First-principles data

In experiments on NaFeGe2O6 (C2/c), the ordered moment is 4.09 μB (for Fe, at 2.5 K, by neutron diffraction). NaFeGe2O6 (C2/c, monoclinic) was studied in hybrid DFT (HSE06), where its maximum magnitude of the atomic-sphere moment μ(Fe) equals 4.02 μ_B and its maximum magnitude of the atomic-sphere moment μ(O) equals 0.11 μ_B.

Sr6Rh2Sn (Immm, orthorhombic) was studied in DFT (r2SCAN), where its resistivity–mean free path product along the worst axis equals 118 ×10⁻¹⁶ Ω m² and its transport spin polarization equals -42 %.

Within DFT (r2SCAN), Ca4ScZn5 (P4/mmm) is found to have an imaginary part of the interband dielectric function at 3 eV of 7.5 and an imaginary part of the interband dielectric function at 5 eV of 4.6.

Y2NpO6 (Immm, orthorhombic) was studied in r2SCAN+rVV10, where its crystallographic density D_x equals 7.63 g/cm3, its energy above the convex hull of competing phases equals -19 meV atom⁻¹ and its cohesive energy per atom equals 7.02 eV atom⁻¹.

Within DSH, Li2Al2S3Se (C2, monoclinic) is found to have a calculated band-gap energy of 5.27 eV.

LiZnPO4·H2O (Pna21, orthorhombic) was studied in DFT (r2SCAN), where its √⟨u²⟩ per Cartesian component for Li at 298 K equals 0.133 Å, its √⟨u²⟩ per Cartesian component for Zn at 298 K equals 0.112 Å, its √⟨u²⟩ per Cartesian component for H at 298 K equals 0.273 Å, its √⟨u²⟩ per Cartesian component for P at 298 K equals 0.099 Å and its √⟨u²⟩ per Cartesian component for O at 298 K equals 0.138 Å.

Within r2SCAN+rVV10, Ti2Te3 (P-31c, trigonal) is found to have a V_zz(Te) of 2.95 ×10²¹ V/m² and an EFG asymmetry parameter η at the Te site of 0.66.

HfRu (100) on Mo3Ga (100) was studied in r2SCAN+rVV10, where its work of separation per unit area equals 4.76 J/m², its minimum interfacial distance equals 2.42 Å and its contact potential difference Φ(HfRu) − Φ(Mo3Ga) equals -0.0313 eV.

Within AMSET without the carriers' screening of phonons (r2SCAN's bands fitted to HSE06's, with spin-orbit coupling), InS (Pnnm, orthorhombic) (temperature: 300, bands: hse06, carriers: electrons, doping: 19) is found to have an AMSET-predicted Seebeck coefficient α at room temperature for 10¹⁹ cm⁻³ electron doping of -216 μV K⁻¹, an AMSET-calculated power factor (PF) at room temperature, maximised over electron concentration of 4.4 μW/(cm K²), an AMSET power factor at room temperature and optimal electron doping along the most favourable axis of 6.6 μW/(cm K²), an AMSET peak σS² along the most favourable axis divided by σS² along the least favourable axis at equal n-type doping and 300 K of 2.5 and a ZT at optimal n-type doping (T = 300 K, assumed κ_L) of 0.12.

Within r2SCAN+rVV10, ZrB2 (0001) on Bi2OS2 (001) is found to have a minimum interfacial distance of 2.52 Å.

Within r2SCAN+U, NaCe2Br6 (P-31m, trigonal) is found to have a conduction-band density-of-states effective mass of 9.2 m_e, a N_c at room temperature of 7e+20 cm^-3, a spacing of the two lowest conduction bands in the spin channel of the CBM of 0.18 eV, an absolute energy difference between the majority- and minority-spin conduction band edges of 0.47 eV, a hole DOS mass m_dh of 16 m_e and a valence band effective density of states N_v at room temperature of 1.6e+21 cm^-3.

Ag2Te3 (R-3m, rhombohedral) was studied in r2SCAN+rVV10, where its crystallographic density D_x equals 7.82 g/cm3, its energy above the convex hull of competing phases equals 59 meV atom⁻¹, its cohesive energy per atom equals 2.76 eV atom⁻¹ and its D(E_F) equals 0.53 per eV per atom.

Si2Te (Cmcm, orthorhombic) was studied in r2SCAN+rVV10, where its closest Si–Si contact distance equals 2.36 Å and its NN Si–Te separation equals 2.53 Å.

Within r2SCAN shifted to the HSE06 gap, Na2NpGeO6 (P42/m, tetragonal) is found to have a photon energy at which the direct absorption coefficient reaches 1 μm⁻¹ of 4.38 eV, a calculated offset of the absorption onset above the band gap of 0.37 eV, a photon energy at which the direct absorption coefficient reaches 10 μm⁻¹ of 5.41 eV, an α at 589 nm (direct transitions only) of 0.00 per μm and a maximum theoretical PV efficiency for a 0.5-micrometer-thick absorber (direct absorption only) of 0.0 %.

Nb2Ni3Se8 (Pbam, orthorhombic) (temperature: 300, bands: hse06, carriers: electrons, doping: 19) was studied in AMSET without the carriers' screening of phonons (r2SCAN's bands fitted to HSE06's, with spin-orbit coupling), where its AMSET-predicted Seebeck coefficient α at room temperature for 10¹⁹ cm⁻³ electron doping equals -247 μV K⁻¹, its AMSET-calculated power factor (PF) at room temperature, maximised over electron concentration equals 31.2 μW/(cm K²), its AMSET power factor at room temperature and optimal electron doping along the most favourable axis equals 98.2 μW/(cm K²), its AMSET peak σS² along the most favourable axis divided by σS² along the least favourable axis at equal n-type doping and 300 K equals 20.7 and its ZT at optimal n-type doping (T = 300 K, assumed κ_L) equals 0.44.

AgIn2Sn (P-3m1, trigonal) was studied in DFT (r2SCAN), where its V_zz(In) equals 3.21 ×10²¹ V/m², its EFG asymmetry parameter η at the In site equals 0.00, its absolute value of eQV_zz/h at the indium nucleus equals 59.9 MHz, its highest zero-field quadrupole resonance frequency of the In nuclei equals 9.98 MHz, its V_zz(Sn) equals 3.05 ×10²¹ V/m² and its EFG asymmetry parameter η at the Sn site equals 0.00.